The ionization energy of chlorine (Cl) is 12.97 eV. For argon (Ar), the ionization energy is 15.76 eV. For potassium (K), the ionization energy is 4.34 eV. Tables give the ionization energy of calcium (Ca) as 6.11 eV.